Calculated properties

TlNpSnBr$_{6}$ [No. 163]
functional: r2SCAN+U
magnetic moment on the neptunium atom: 3.78 μ_B

CuFeO(PO$_{4}$) [No. 62], (010) surface plane, terminated by half a plane of Cu, with O beneath, from the bulk band edges
functional: r2SCAN+U
surface electron affinity: 5.71 eV

TaZn$_{2}$Si [No. 123]
functional: PET-OMat-S (machine-learned potential)
formation energy per atom: -0.03 eV/atom

Na$_{2}$PdF$_{4}$ [No. 14]
functional: r2SCAN + spin-orbit coupling
Seebeck coefficient at zero doping and T = 900 K: 835 uV/K

non-crystalline La$_{2}$Si$_{2}$O$_{7}$, carbon atom occupying a silicon site ($\mathrm{C_{Si}}$), site-averaged
functional: HSE06 hybrid DFT
remark: this method missed its lab check; a learned potential made the glass
vertical charge transition level above the VBM, charge -1 to 0: 1.72 eV
vertical charge transition level below the CBM, charge -1 to 0: 4.11 eV
vertical charge transition level above the VBM, charge -1 to -2: 5.80 eV
vertical charge transition level below the CBM, charge -1 to -2: 0.02 eV
vertical charge transition level above the VBM, charge -2 to -1: 1.02 eV
vertical charge transition level below the CBM, charge -2 to -1: 4.82 eV

Nb$_{3}$B$_{3}$C [No. 63]
functional: r2SCAN+rVV10
magnetic moment: 0.00 μB/atom

AgBi(CO3)2 [C2/c]
functional: r2SCAN meta-GGA
remark: elastically unstable
crystal density: 5.52 g/cm³

Sr3IrC3P2N [Pm]
functional: r2SCAN meta-GGA
remark: doubtful: the gap is so narrow that the bands may be inverted
electron band mass: 1.98 m0

V$_{2}$RuC [No. 166]
functional: r2SCAN meta-GGA
remark: metallic, and in good metals electrons carry most of the heat
ratio of bulk to shear moduli (K/G): 2.17
compressional wave velocity: 7.48 km/s
shear wave velocity: 3.99 km/s
v$_{m}$: 4.46 km/s
Debye temperature: 592 K
κ$_{L}$,min: 1.7 W/mK

Ge(110)/TiCu$_{2}$Al interface
functional: r2SCAN meta-GGA
interface energy per unit area: 0.74 J m⁻²

HfNbMoIr [No. 216]
functional: r2SCAN meta-GGA
shear modulus G: 108 GPa
Young's modulus E: 279 GPa
Poisson coefficient: 0.30
crystal density: 13.8 g/cm³
B: 229 GPa
universal anisotropy: 0.35

La$_{2}$Ni$_{4}$AuSi$_{3}$ [No. 115]
functional: r2SCAN meta-GGA
n(La 5d) per atom summed over filled states: 2.3
occupied La 5d band center relative to the Fermi level: -2.93 eV
n(La 4f) per atom summed over filled states: 0.2
occupied La 4f band center relative to the Fermi level: -2.00 eV
n(Ni 3d) per atom summed over filled states: 8.9
occupied Ni 3d band center relative to the Fermi level: -1.96 eV

AgGaO2 [Pna21], holes
functional: r2SCAN + spin-orbit coupling
remark: The undoped crystal's own electrons and holes change the coefficient by 10 μV/K or more up to 10¹⁹ per cm³ at 600 K and up to 10²⁰ at 900 K, and the second set's often at heavier doping and lower temperature too. Those values, of which some even have their sign reversed, hang on the gap, and on giving electrons and holes the same relaxation time. r2SCAN usually makes a gap too narrow. HSE06 gives these bands a gap of 1.78 eV; The holes are so heavy that they may hop rather than move in bands, which the calculation assumes
600 K Seebeck coefficient when doped to 1e+18 carriers per cubic centimeter: -310 uV/K
600 K Seebeck coefficient when doped to 1e+19 carriers per cubic centimeter: 578 uV/K
600 K Seebeck coefficient when doped to 1e+20 carriers per cubic centimeter: 450 uV/K
600 K Seebeck coefficient when doped to 1e+21 carriers per cubic centimeter: 254 uV/K

tenorite (cupric oxide)
functional: Boltzmann equation in r2SCAN+U
remark: without scattering by spins
maximum-to-minimum directional phonon thermal conductivity ratio at 300 K from r²SCAN+U: 2.2
smallest eigenvalue of the κ$_{lat}$ tensor (r2SCAN+U, T = 300 K): 31.72 W/mK
κ$_{l}$,avg (300 K, phonon BTE, r2SCAN+U): 48.42 W/mK
experimental value: thermal conductivity = 17.6 W/(m K) (300 K)

Ni$_{6}$Sn$_{2}$B [No. 225]
functional: r2SCAN meta-GGA
bulk modulus K: 184 GPa

AgYTe$_{2}$(100) [P-42$_{1}$m] on a ZnWO$_{4}$(010) [P2/c] substrate
functional: r2SCAN+rVV10
work of interfacial separation: 0.44 J m⁻²
shortest distance across the interface: 2.29 Å
interface dipole: 1.26 eV

K$_{2}$SrMgBi$_{2}$ [No. 26]
functional: r2SCAN+rVV10
E above hull: 1 meV atom⁻¹
E$_{coh}$: 2.54 eV/atom
crystal density: 4.80 g/cm³
formation energy with SOC: -0.735 eV/atom

Ca$_{3}$Ag$_{8}$Bi [No. 160]
functional: r2SCAN meta-GGA
theoretical band gap with SOC: 0.00 eV

Hg$_{4}$CdSe$_{5}$ [No. 119]
functional: r2SCAN+rVV10
shear modulus G: 12.7 GPa
Young's modulus E: 35.3 GPa
Poisson coefficient: 0.39
crystal density: 7.53 g/cm³
B: 51.5 GPa
universal anisotropy: 1.8

(010)-oriented strontium gallate surface [No. 11]
functional: r2SCAN meta-GGA
surface formation energy: 0.77 J m⁻²

Mn$_{2}$Co$_{4}$Zn$_{2}$C [No. 139]
functional: r2SCAN meta-GGA
unscreened Drude plasma energy: 3.54 eV
minimum principal-axis bare plasma energy ħω_p,min: 3.15 eV
ħω of the lowest plasmon: 15.57 eV
solar absorptance of an opaque sample: 43 %
light transmittance τ$_{v}$ of a 10 nm layer: 21 %
hyperbolic window width: 0.00 eV

Ca$_{4}$ZrNb$_{3}$N$_{8}$ [No. 166]
functional: r2SCAN meta-GGA
shortest Nb–N bond length: 2.18 Å
shortest Zr–N bond length: 2.23 Å
shortest Ca–N bond length: 2.41 Å

Ba$_{8}$BiSb$_{3}$At$_{4}$ [No. 166]
functional: r2SCAN+rVV10
E above hull: 0.0 meV atom⁻¹
crystal density: 5.57 g/cm³
formation energy with SOC: -1.498 eV/atom

dicobalt boride [No. 62]
functional: OFR2
remark: doubtful: it includes the strain energy of another functional's geometry
formation energy per atom: -0.21 eV/atom

YAl$_{3}$C$_{3}$ [No. 61]
functional: r2SCAN meta-GGA
crystal density: 3.90 g/cm³
energy relative to competing phases: -81 meV atom⁻¹
E$_{coh}$: 5.82 eV/atom

La$_{2}$Sb [No. 139], (001) biaxial strain, ε = +1.2%
functional: DFT (PBEsol)
theoretical energy gap: 0.00 eV
experimental value: unstrained La2Sb (I4/mmm): band gap = 0 eV (a metal, no gap)

2H-tungsten disulfide, tantalum–vacancy defect pair ($\mathrm{Ta_{W}}$–$\mathrm{V_{W}}$)
functional: r2SCAN meta-GGA
association energy ($\mathrm{Ta_{W}}$ (q = -1) + $\mathrm{V_{W}}$ (q = 0) -> ($\mathrm{Ta_{W}}$–$\mathrm{V_{W}}$) (q = -1), > 0 is attractive): 0.27 eV
association energy ($\mathrm{Ta_{W}}$ (q = -1) + $\mathrm{V_{W}}$ (q = -1) -> ($\mathrm{Ta_{W}}$–$\mathrm{V_{W}}$) (q = -2), > 0 is attractive): -0.15 eV

C$_{26}$H$_{24}$Br$_{2}$CoN$_{4}$O$_{8}$ [No. 2]
functional: r2SCAN+rVV10
shortest H–O bond length: 0.97 Å
shortest N–H bond length: 1.02 Å
shortest H–C bond length: 1.08 Å
shortest C–O bond length: 1.25 Å
shortest N–C bond length: 1.33 Å
nearest-neighbour C–C distance: 1.39 Å

Ag$_{2}$O$_{3}$(110) [Fdd2]/CdCN$_{2}$(01-12) [R-3m] interface, coincidence cell 2
functional: r2SCAN+rVV10 with HSE06 band edges
barrier height for holes going from Ag$_{2}$O$_{3}$ to CdCN$_{2}$: -0.240 eV
barrier height for electrons going from CdCN$_{2}$ to Ag$_{2}$O$_{3}$: -2.14 eV

Yb3Ge5 on 6H-SiC(000-1)
functional: r2SCAN with HSE06 band edges
remark: this method failed its lab check
n-type Schottky barrier height: 2.27 eV
p-type Schottky barrier height: 0.64 eV

C6H10O6 [C2]
functional: r2SCAN+rVV10
conduction-band effective mass along b: 8.4 m0
effective mass of electrons at an angle of 10° to the crystallographic c axis: 18 m0

Li2UI6 [P-31c, #163]
functional: r2SCAN+rVV10
I-site V$_{zz}$: 8.35 ×10²¹ V/m²
asymmetry parameter η of the I EFG tensor: 0.13
magnitude of the I quadrupole coupling constant: 139 MHz
highest nuclear quadrupole resonance frequency of iodine: 41.5 MHz